Task: estimate the SCAN result for Ag1 Al1 Cu1 Zn1 (P4mm, #99).
Answer: computed energy gap 0.00 eV

In the lab, Ba1 O3 Sn1 (cubic perovskite, Pm-3m) at ambient pressure shows a band gap of 2.99 eV (single crystal, 300 K, optical absorption).
Q: What does HSE give for Ba1 O3 Sn1 (R-3, #148) (at 5 GPa)?
A: The computed energy gap is 4.67 eV.